Calculated properties

Within DFT (r2SCAN), Li2Fe5S8 (P1) is found to have a largest atomic moment of 3.41 μB and a lead of parallel spins over the best other order of -451 meV per magnetic atom.
Within DFT (r2SCAN), Li2FeInO4 (Pm) is found to have a largest atomic moment of 3.65 μB, a magnetisation of 0.00 T and a lead of parallel spins over the best other order of -168 meV per magnetic atom.
Within DFT (r2SCAN), LiFeScS3 (P6322) is found to have a largest atomic moment of 3.42 μB, a magnetisation of 0.00 T and a lead of parallel spins over the best other order of -121 meV per magnetic atom.
Rb3Fe2Br2Cl7 (C2/m) was studied in r2SCAN+U+rVV10, where its largest atomic moment equals 3.94 μB, its magnetisation equals 0.00 T and its lead of parallel spins over the best other order equals -73 meV per magnetic atom.
Na5Fe6Ge2As4 (Cmm2) was studied in DFT (r2SCAN), where its largest atomic moment equals 2.95 μB and its lead of parallel spins over the best other order equals -133.2 meV per magnetic atom.
rhombohedral MgNbF6 was studied in DFT (r2SCAN) (remark: the magnetic order is undecided), where its largest atomic moment equals 0.49 μB, its magnetisation equals 0.10 T and its lead of parallel spins over the best other order equals 0.0 meV per magnetic atom.
Within DFT (r2SCAN), α-molybdenum trichloride is found to have a largest atomic moment of 1.99 μB, a magnetisation of 0.00 T and a lead of parallel spins over the best other order of -55 meV per magnetic atom.
Ni9O10 (P2/m) was studied in r2SCAN+U (remark: the magnetic order is undecided), where its largest atomic moment equals 1.69 μB, its magnetisation equals 0.13 T and its lead of parallel spins over the best other order equals -48 meV per magnetic atom.
Within r2SCAN+rVV10, CoMnS2 (Pna21) is found to have a largest atomic moment of 4.05 μB, a magnetisation of 0.30 T and a lead of parallel spins over the best other order of -236 meV per magnetic atom.
Within r2SCAN+U, Ni3Fe2O6 (C2/m) is found to have a largest atomic moment of 3.97 μB, a magnetisation of 0.43 T and a lead of parallel spins over the best other order of -113 meV per magnetic atom.
triiron phosphide (Fe3P) (Pnma) was studied in DFT-PBE, where its largest atomic moment equals 2.31 μB, its magnetisation equals 1.42 T, its size of the spin polarisation at Fermi level equals 41 % and its lead of parallel spins over the best other order equals 67 meV per magnetic atom. Experimentally, Fe3P (I-4) has an ordered moment of 1.25 μB (for Fe, neutron diffraction). Experimentally, Fe3P (tetragonal, I-4) has a saturation magnetisation of 1.19 T (293 K).
Within r2SCAN+rVV10, CaGdAgS3 (C2/c) is found to have a largest atomic moment of 6.95 μB, a magnetisation of 0.00 T and a lead of parallel spins over the best other order of -2 meV per magnetic atom.
ferrous hydroxychloride (Fe2(OH)3Cl) (P-1) was studied in DFT (r2SCAN), where its largest atomic moment equals 3.44 μB, its magnetisation equals 0.00 T and its lead of parallel spins over the best other order equals -9 meV per magnetic atom.
Li2Mn2OS2 (I4/mmm) was studied in DFT (r2SCAN), where its largest atomic moment equals 3.90 μB, its magnetisation equals 0.00 T and its lead of parallel spins over the best other order equals -162 meV per magnetic atom.
FeVMoO7 (P-1) was studied in r2SCAN+U, where its largest atomic moment equals 3.98 μB, its magnetisation equals 0.00 T and its lead of parallel spins over the best other order equals -5 meV per magnetic atom.
CsMn2F6 (P41212) was studied in r2SCAN+rVV10, where its largest atomic moment equals 3.78 μB, its magnetisation equals 0.73 T, its size of the spin polarisation at Fermi level equals 100 % and its lead of parallel spins over the best other order equals 15 meV per magnetic atom.
Within DFT (r2SCAN), AcAl2 (P4/nmm) is found to have a largest atomic moment of 0.21 μB, a magnetisation of 0.11 T and a size of the spin polarisation at Fermi level of 2 %.
Within PBE+U, Mn2FeF6 (P42/mnm) is found to have a largest atomic moment of 4.26 μB, a magnetisation of 0.00 T and a lead of parallel spins over the best other order of -18 meV per magnetic atom.
Within r2SCAN+U, NiMnCl4 (Fdd2) is found to have a largest atomic moment of 4.46 μB, a magnetisation of 0.00 T and a lead of parallel spins over the best other order of -40 meV per magnetic atom.
TlNiCl3 (P63/mmc) was studied in r2SCAN+U, where its largest atomic moment equals 1.66 μB, its magnetisation equals 0.00 T and its lead of parallel spins over the best other order equals -7 meV per magnetic atom.
Within DFT (r2SCAN), SrCaCo2N2 (Pmmm) is found to have a largest atomic moment of 1.36 μB, a magnetisation of 0.00 T and a lead of parallel spins over the best other order of -321 meV per magnetic atom.
Within DFT (r2SCAN), Co21Os2B6 (Fm-3m) (remark: the magnetic order is undecided) is found to have a largest atomic moment of 2.05 μB, a magnetisation of 1.19 T and a size of the spin polarisation at Fermi level of 33 %.
Within DFT-PBE, ZrCoNiAl (F-43m) is found to have a largest atomic moment of 0.80 μB, a magnetisation of 0.00 T, a size of the spin polarisation at Fermi level of 0.0 % and a lead of parallel spins over the best other order of -10 meV per magnetic atom.
Na7Mn2Cl9F2 (Immm) was studied in r2SCAN+U, where its largest atomic moment equals 4.21 μB, its magnetisation equals 0.00 T and its lead of parallel spins over the best other order equals -17 meV per magnetic atom.
Fe2OCl4 (C2/c) was studied in r2SCAN+U+rVV10, where its largest atomic moment equals 3.56 μB, its magnetisation equals 0.00 T and its lead of parallel spins over the best other order equals -196.6 meV per magnetic atom.
Within DFT (r2SCAN), manganese thiogallate (MnGa2S4) (Pna21) is found to have a largest atomic moment of 4.21 μB, a magnetisation of 0.00 T and a lead of parallel spins over the best other order of -7 meV per magnetic atom.
Cs3Cu2O5 (C2/m) was studied in DFT (r2SCAN) (remark: the magnetic order is undecided), where its largest atomic moment equals 0.44 μB, its magnetisation equals 0.00 T and its lead of parallel spins over the best other order equals -0.1 meV per magnetic atom.
CsGdTe4 (P4/nbm) was studied in r2SCAN+rVV10, where its largest atomic moment equals 7.07 μB, its magnetisation equals 0.00 T and its lead of parallel spins over the best other order equals -3 meV per magnetic atom.
EuTiN2 (Pmmn) was studied in DFT (r2SCAN), where its largest atomic moment equals 6.58 μB, its magnetisation equals 1.46 T, its size of the spin polarisation at Fermi level equals 81 % and its lead of parallel spins over the best other order equals 6 meV per magnetic atom.
La2Co3 (Cmce) was studied in DFT-PBE, where its largest atomic moment equals 1.09 μB, its magnetisation equals 0.00 T, its size of the spin polarisation at Fermi level equals 0.0 % and its lead of parallel spins over the best other order equals -12 meV per magnetic atom. When it is measured, the ordered moment is 0.35 μB (powder, for Co, neutron diffraction).
MnFeIr4 (Pmmm) was studied in DFT (r2SCAN), where its largest atomic moment equals 3.42 μB, its magnetisation equals 0.00 T, its size of the spin polarisation at Fermi level equals 0.0 % and its lead of parallel spins over the best other order equals -71.1 meV per magnetic atom.
Within r2SCAN+rVV10, MnNi3N (Pmmm) is found to have a largest atomic moment of 3.94 μB, a magnetisation of 0.00 T, a size of the spin polarisation at Fermi level of 0.0 % and a lead of parallel spins over the best other order of -62 meV per magnetic atom.